MgSiP1.5As0.5 [I-42d], random alloy
functional: r²SCAN
formation energy: -0.50 eV per atom

BaYMg6 [P-6m2]
functional: r²SCAN
interband ε2 (0.5 eV): 104
interband ε2 (0.75 eV): 63
interband ε2 (1 eV): 37
interband ε2 (1.25 eV): 26
interband ε2 (1.5 eV): 25
interband ε2 (2 eV): 12

sodium metaborate (NaBO2) [#36], +3% [010] uniaxial strain
functional: PBEsol
lowest optical phonon at the zone centre (negative if imaginary): 63.37 cm⁻¹

Mn3Cr2Sn(PO4)6 [#1]
functional: r²SCAN+U
mean Bader charge (Mn): 1.86 e
mean Bader charge (Cr): 2.00 e
mean Bader charge (Sn): 2.72 e
mean Bader charge (P): 3.89 e
mean Bader charge (O): -1.49 e

HfRu3Si4 [#6]
functional: PET-OMat-S (machine-learned potential)
bulk modulus: 173 GPa

amorphous Hf16.67Si16.67O66.67, substitutional nitrogen on the oxygen site (N_O)
functional: HSE06
remark: this method missed its lab check; a learned potential made the glass; often inside a band
standard deviation over sites of the vertical level above valence band (charge 0 to +1): 0.13 eV

RbCuCl3 [C2/c]
functional: PBEsol
largest spin moment on one atom: 0.506 μB

BaNpO4(OH)·H2O [#2]
functional: r²SCAN
volume: 13.1 Å³ per atom

SnSi2 [I41/amd], -2.25% biaxial strain in the (001) plane
functional: PBEsol
calculated band gap: 0.00 eV

Sc3Au4Sn4 [Immm]
functional: r²SCAN
states at Fermi level with spin-orbit coupling: 0.30 per eV per atom

Y2ReB6 [#55]
functional: r²SCAN
states at the Fermi level per eV per atom of its element (Y 4d): 0.16
states at the Fermi level per eV per atom of its element (Re 5d): 0.80
states at the Fermi level per eV per atom of its element (B 2p): 0.084

orthorhombic yttrium tungstate, interstitial yttrium (Y_i)
functional: r²SCAN with HSE06 band edges
remark: further charges may be stable
unpaired electrons (charge +3): 0.00
unpaired electrons (charge +2): 1
unpaired electrons (charge 0): 1

Ta3AlB8 [#191]
functional: r²SCAN
magnetic moment: 0.00 μB per atom

HfCd [#129]
functional: r²SCAN
interband ε2 (0.5 eV): 26
interband ε2 (0.75 eV): 35
interband ε2 (1 eV): 33
interband ε2 (1.25 eV): 25
interband ε2 (1.5 eV): 25
interband ε2 (2 eV): 25

K2Zn2Be2Si3O11 [#74], at a temperature of 600 K
functional: r²SCAN
cubic forces at classical thermal displacements percent of harmonic: 20
four phonon percent of heat carrying phonons scattering: 28
tunnelling percent of conductivity: 44

ZrTaOs [#74]
functional: r²SCAN
colour CIELAB (L*): 80
colour CIELAB (a*): -2
colour CIELAB (b*): 2
colour CIELAB (C*): 3

K3YF6 [P21/c]
functional: rev-vdW-DF2
formation energy: -3.46 eV per atom

Ruddlesden-Popper Ba3Zr2S7 [#139]
functional: HSE06 + SOC
undoped Seebeck coefficient (600 K): -789 μV/K
undoped Seebeck coefficient (900 K): -554 μV/K

SbO2IF8 [#14], under 4 GPa
functional: r²SCAN+D3(BJ)-ATM
volume: 11.9 Å³ per atom
experiment: SbO2IF8 (P21/c) at ambient pressure: volume 14.60 Å³/atom (diffraction)

Mn4CoAu [P42/mmc], (210) surface
functional: r²SCAN
surface energy: 1.67 J/m²

MgZnSe2 [#8], at a temperature of 300 K
functional: r²SCAN+rVV10
frequency below which heat is carried (50%): 43 cm-1
frequency below which heat is carried (90%): 93 cm-1

Ba5AlRh2O11 [Pnma]
functional: r²SCAN
mean Bader charge (Ba): 1.59 e
mean Bader charge (Al): 2.54 e
mean Bader charge (Rh): 1.65 e
mean Bader charge (O): -1.25 e

NiSi(BO3)2 [R-3]
functional: r²SCAN+U
effective density of valence states at 300 K: 4.4e+20 per cm³
distance to the next valence band of its spin: 0.00 eV
distance to the valence top of the other spin: 0.02 eV

wurtzite-stannite Ag2HgGeS4, carriers: holes, per-atom: 0.1
functional: r²SCAN
superconducting temperature with 0.1 holes per atom in r2SCAN: 0.5 K
superconducting temperature by anisotropic theory with 0.1 holes per atom in r2SCAN: 0.6 K
electron-phonon coupling λ with 0.1 holes per atom in r2SCAN: 0.46
logarithmic mean energy of the phonons that couple with 0.1 holes per atom in r2SCAN: 7.3 meV